Computed values

Compound, Space group, System, Theory, Result, expt.
Ti4NiAu3, P4/mmm, -, PBEsol+DMFT, electronic specific heat coefficient 39.728 mJ/(mol K²), -
NiPtCu6, "P4/nmm, no. 129", -, PBEsol+DMFT, electronic specific heat coefficient 6.144 mJ/(mol K²), -
CuAu4Ga, "Cmmm, no. 65", -, r2SCAN, E_hull 28 meV/atom; cohesive energy Ec 3.48 eV atom⁻¹; density of states at the Fermi level 0.29 per eV per atom; γ_band 4.02 mJ/(mol K²); crystallographic density Dx 15.83 g cm⁻³; formation energy E_f calculated with spin–orbit coupling (SOC) -0.079 eV atom⁻¹, -
Ta2CrRu, "P4/mmm, no. 123", -, r2SCAN, E_hull 0.0 meV/atom; cohesive energy Ec 6.71 eV atom⁻¹; density of states at the Fermi level 0.29 per eV per atom; γ_band 2.72 mJ/(mol K²); crystallographic density Dx 14.14 g cm⁻³; formation energy E_f calculated with spin–orbit coupling (SOC) -0.299 eV atom⁻¹, -
PdTe, "R3m, no. 160", -, r2SCAN, E_hull 5 meV/atom; cohesive energy Ec 3.55 eV atom⁻¹; density of states at the Fermi level 0.42 per eV per atom; γ_band 1.98 mJ/(mol K²); crystallographic density Dx 8.55 g cm⁻³; formation energy E_f calculated with spin–orbit coupling (SOC) -0.359 eV atom⁻¹, "PdTe (P63/mmc): cohesive energy = 626 kJ/mol (heats of formation), Sommerfeld coefficient = 6.3 mJ/(mol K²) (below 10 K, from the heat capacity, on a polycrystal), formation enthalpy = -39 kJ/mol (298 K); PdTe (kotulskite, nickeline type, P63/mmc): density = 9.18 g/cm³"
Ba6SbS2Cl3, C2/m, -, r2SCAN+rVV10, E_hull 38 meV/atom; cohesive energy Ec 4.40 eV atom⁻¹; density of states at the Fermi level 0.35 per eV per atom; γ_band 9.8 mJ/(mol K²); crystallographic density Dx 4.54 g cm⁻³; formation energy E_f calculated with spin–orbit coupling (SOC) -2.212 eV atom⁻¹, -
Sc2Cu4Zn5, Fmmm, -, r2SCAN, E_hull 66 meV/atom; cohesive energy Ec 3.04 eV atom⁻¹; density of states at the Fermi level 0.36 per eV per atom; γ_band 9.2 mJ/(mol K²); crystallographic density Dx 6.64 g cm⁻³, -
NiPtSi2, "P21/m, no. 11", -, r2SCAN, E_hull 0.0 meV/atom; cohesive energy Ec 5.51 eV atom⁻¹; density of states at the Fermi level 0.34 per eV per atom; γ_band 3.20 mJ/(mol K²); crystallographic density Dx 9.51 g cm⁻³; formation energy E_f calculated with spin–orbit coupling (SOC) -0.580 eV atom⁻¹, -
Sr4IrGa3, "Pmm2, no. 25", -, r2SCAN, E_hull 36 meV/atom; cohesive energy Ec 3.32 eV atom⁻¹; density of states at the Fermi level 0.60 per eV per atom; γ_band 11.36 mJ/(mol K²); crystallographic density Dx 5.26 g cm⁻³; formation energy E_f calculated with spin–orbit coupling (SOC) -0.460 eV atom⁻¹, -
Fe2AlB2 (101) surface, "P4/mbm, no. 127", thickness t = 8.8 Å, PBEsol+DMFT, electronic specific heat coefficient 20.715 mJ/(mol K²), -
LaNiAuAl5, "Imm2, no. 44", -, r2SCAN, E_hull 56 meV/atom; cohesive energy Ec 4.34 eV atom⁻¹; density of states at the Fermi level 0.29 per eV per atom; γ_band 5.44 mJ/(mol K²); crystallographic density Dx 6.05 g cm⁻³; formation energy E_f calculated with spin–orbit coupling (SOC) -0.611 eV atom⁻¹, -
SrMgPt2Zn2, "P-3m1, no. 164", -, r2SCAN, E_hull 0.0 meV/atom; cohesive energy Ec 3.71 eV atom⁻¹; density of states at the Fermi level 0.34 per eV per atom; γ_band 4.74 mJ/(mol K²); crystallographic density Dx 8.82 g cm⁻³; formation energy E_f calculated with spin–orbit coupling (SOC) -0.705 eV atom⁻¹, -
BaZrWO6, "P-31c, no. 163", -, r2SCAN, phonon entropy Sph(50 K) 28.8 J/(mol K); phonon entropy Sph(100 K) 71.1 J/(mol K); phonon entropy Sph(200 K) 146.7 J/(mol K); phonon entropy Sph(298 K) 208.8 J/(mol K); phonon entropy Sph(600 K) 343.8 J/(mol K); phonon entropy Sph(1000 K) 452.7 J/(mol K), -
Hf2Cr4Ge5, "Ibam, no. 72", -, r2SCAN, E_hull 4 meV/atom; cohesive energy Ec 4.48 eV atom⁻¹; density of states at the Fermi level 0.56 per eV per atom; γ_band 14.5 mJ/(mol K²); crystallographic density Dx 8.91 g cm⁻³; formation energy E_f calculated with spin–orbit coupling (SOC) -0.290 eV atom⁻¹, -
RuIr2Co, I4/mmm, "(100) surface, 3.7 Å film", PBEsol+DMFT, electronic specific heat coefficient 33.816 mJ/(mol K²), -
FeNi12In3, "P4/mmm, no. 123", -, r2SCAN, E_hull 56 meV/atom; cohesive energy Ec 4.29 eV atom⁻¹; density of states at the Fermi level 0.58 per eV per atom; γ_band 21.8 mJ/(mol K²); crystallographic density Dx 9.40 g cm⁻³, -
ScTa2Ru5B2, "Cmmm, no. 65", -, r2SCAN, E_hull 0.0 meV/atom; cohesive energy Ec 7.02 eV atom⁻¹; density of states at the Fermi level 0.35 per eV per atom; γ_band 8.2 mJ/(mol K²); crystallographic density Dx 11.55 g cm⁻³; formation energy E_f calculated with spin–orbit coupling (SOC) -0.643 eV atom⁻¹, -
VMoS2Se2, Cm, -, PBEsol+DMFT, electronic specific heat coefficient 14.196 mJ/(mol K²), -
RbGaSnTe3, "Cmcm, no. 63", -, r2SCAN+rVV10, E_hull 26 meV/atom; cohesive energy Ec 3.11 eV atom⁻¹; density of states at the Fermi level 0.06 per eV per atom; γ_band 0.78 mJ/(mol K²); crystallographic density Dx 5.22 g cm⁻³; formation energy E_f calculated with spin–orbit coupling (SOC) -0.625 eV atom⁻¹, -
VCoSi, "P21/m, no. 11", -, r2SCAN, cohesive energy Ec 5.21 eV atom⁻¹; density of states at the Fermi level 0.44 per eV per atom; γ_band 3.09 mJ/(mol K²); crystallographic density Dx 6.43 g cm⁻³, -
TaCo4Cu, "F-43m, no. 216", "(001) biaxial strain, ε∥ = +4.5%, ε⊥ = 0", PBEsol+DMFT, electronic specific heat coefficient 47.190 mJ/(mol K²), -
CaTiIr2Ge, "I-4m2, no. 119", -, PBEsol+DMFT, electronic specific heat coefficient 9.095 mJ/(mol K²), -
Zr2RhAl3, "P63/mmc, no. 194", -, r2SCAN, E_hull 0.0 meV/atom; cohesive energy Ec 5.39 eV atom⁻¹; density of states at the Fermi level 0.60 per eV per atom; γ_band 8.46 mJ/(mol K²); crystallographic density Dx 5.92 g cm⁻³, -
GaAlTiO5, "Amm2, no. 38", -, "a learned potential, harmonic, at constant volume, without any electrons' part, on a structure that the potential relaxed and DFT didn't", harmonic heat capacity at 298 K by a learned potential 140.0 J/(mol K), -